{"compound": "WMoS4", "space_group": "P-3m1", "experiment": "WMoS4 (alloy, P63/mmc): band gap = 1.4 eV (photoluminescence at ambient conditions)", "method": "GW (G0W0 from r²SCAN)", "calculated VBM–CBM gap [eV]": 1.4}
{"compound": "GaCl2Br", "space_group": "No. 12", "system": "at 6 GPa", "method": "r²SCAN+D3(BJ)", "lowest ω_opt(Γ) (< 0 if imaginary) [cm^-1]": -40.56}
{"compound": "TaMoC2", "space_group": "P-6m2", "system": "1 + 1 superlattice", "method": "r2SCAN", "E_form [eV/atom]": -0.3}
{"compound": "Ca3Au2Sn2", "space_group": "No. 12", "method": "r2SCAN", "3d-projected local density of states at the Fermi level per eV per calcium atom": 0.24, "5d-projected local density of states at the Fermi level per eV per gold atom": 0.042, "5s-projected local density of states at the Fermi level per eV per tin atom": 0.016, "5p-projected local density of states at the Fermi level per eV per tin atom": 0.42}
{"compound": "La3TiBi5", "space_group": "No. 193", "system": "single platinum impurity atom", "method": "r²SCAN+rVV10", "remark": "it replaces Bi; with a chemical potential of -0.22 eV for the replaced atom", "solution enthalpy referenced to the pure solute element [eV]": 0.01}
{"compound": "Li6Sr3Pb5", "space_group": "No. 71", "method": "r2SCAN", "DOS(E_F) [per eV per atom]": 0.32}
{"compound": "Ti2SnO6", "space_group": "P-31m", "method": "r2SCAN", "average electronic dielectric constant": 5.65}
{"compound": "Y4Ge2N", "space_group": "No. 139", "method": "r2SCAN", "modulus of elasticity in shear [GPa]": 52.9, "tensile modulus [GPa]": 132, "ν": 0.25, "ρ [g cm⁻³]": 5.35, "bulk modulus [GPa]": 88.8, "universal anisotropic index": 0.32}